First-principles data

Crystal & Symmetry & Functional & Result & measured \\
\hline
Ag6TaNbTe8 & P-4m2 & r2SCAN+rVV10 & number of electrons in occupied 4d states per Ag atom 9.8; Ag 4d-band center vs. VBM (occupied states) -4.43 eV; number of electrons in occupied 5d states per Ta atom 4.0; Ta 5d-band center vs. VBM (occupied states) -2.50 eV; number of electrons in occupied 4d states per Nb atom 4.3; Nb 4d-band center vs. VBM (occupied states) -2.43 eV & - \\
film of alumina (011̄2) (R3̄c) on Zn₃Mo₂O₉ (101) (P2₁/m) & - & r2SCAN+rVV10 with HSE06 band edges & valence band lineup (Al₂O₃ measured from Zn₃Mo₂O₉) -0.44 eV; conduction band lineup (Al₂O₃ measured from Zn₃Mo₂O₉) 3.35 eV & - \\
Ar & Pm3̄n & HSE06+D3 & calculated smallest direct gap 9.969 eV & Ar (Fm-3m): optical gap 12.06 eV (n=1 exciton in vacuum-ultraviolet absorption) \\
Ba₂LaAg₅Se₆ & C2/m & HSE06+SOC & intrinsic electrical conductivity in the most conductive direction divided by the relaxation time at 900 K 6.1e-05 ×10¹⁸ per Ω m s; σ/τ (no doping, second principal direction, T = 900 K) 2.6e-05 ×10¹⁸ per Ω m s; σ/τ (no doping, third principal direction, T = 900 K) 7.3e-06 ×10¹⁸ per Ω m s & - \\